Calculated properties

Task: estimate the r2SCAN+rVV10 result for NaAuSe in Pmma.
Answer: computed energy band gap 1.4 eV

Task: estimate the WC result for ZrTi3C4 in Pm-3m (remark: doubtful: it includes the strain energy of another functional's geometry).
Answer: excess enthalpy over a mechanical mixture of Fm-3m ZrC and Fm-3m TiC 81.13 meV/atom

Task: estimate the DFT-r2SCAN result for LaRuGeO in P4/nmm.
Answer: E_f -1.8 eV/atom

Q: What does PET-MAD-S 1.6 (machine-learned potential) give for ScInAlN3 in P3m1?
A: The lowest Γ-point phonon frequency excluding acoustic modes (imaginary reported as negative) is 144.4 cm⁻¹, the average lattice thermal conductivity at room temperature is 9.543 W/(m·K), the 300 K lattice thermal conductivity (LTC) transverse to the c axis is 9.424 W/(m·K), the c-axis component of the lattice thermal conductivity tensor at room temperature is 9.780 W/(m·K) and the isotropic average of the lattice thermal conductivity tensor at room temperature in the absence of isotopic disorder is 9.550 W/(m·K).

Task: estimate the DFT-r2SCAN result for Nb2InB2 in P4/mbm.
Answer: net magnetic moment μ 0.0 μB/atom

Q: What does r2SCAN+rVV10 give for Sr2NI (strontium nitride iodide) in R-3m?
A: The ρ is 4.94 g/cc, the decomposition energy (negative if stable) is -82 meV/atom and the E_coh is 3.88 eV/atom.

Q: What does r2SCAN+U give for RbCr2F7 in Pmc21?
A: The V/N is 14 Å³/atom.

In the lab, TiAu (Pm-3m) shows a volume of 17.23 Å³/atom (diffraction).
Task: estimate the DFT-r2SCAN result for B19 TiAu in Pmma.
Answer: V/N 17 Å³/atom

Task: estimate the DFT-r2SCAN result for Co2CrO6 in C2/m.
Answer: ρ 5.29 g/cc, E_coh 4.79 eV/atom and DOS(E_F) 0.20 per eV per atom

Q: What does r2SCAN+D3(BJ)-ATM give for a two-dimensional crystal of 1T-titanium diselenide (1 layer)?
A: The cleavage energy is 0.3 J/m^2.

Task: estimate the PET-MAD-S 1.6 (machine-learned potential) result for WMoO6 in P4mm (-0.5% biaxial strain in the (001) plane).
Answer: lowest Γ-point phonon frequency excluding acoustic modes (imaginary reported as negative) -152.0 cm⁻¹

Task: estimate the DFT-HSE06 result for Zn4AlPS4 in I-4.
Answer: computed direct band gap 3.21 eV

Task: estimate the r2SCAN+U result for Cs4Co3O8 in P-4.
Answer: ρ 4.69 g/cc, decomposition energy (negative if stable) 164 meV/atom and DOS(E_F) 0.36 per eV per atom

Q: What does DFT-HSE06 give for ordered Na2Se0.75S0.25 in R-3m?
A: The computed direct band gap is 3.04 eV.

Q: What does DFT-HSE06 give for CsPO3 (cesium metaphosphate) in Pnma?
A: The computed direct band gap is 6.89 eV.

Task: estimate the PBEsol+D3(BJ) result for rock-salt magnesium sulfide.
Answer: reciprocal of the direction-averaged inverse hole effective mass 0.482 m_0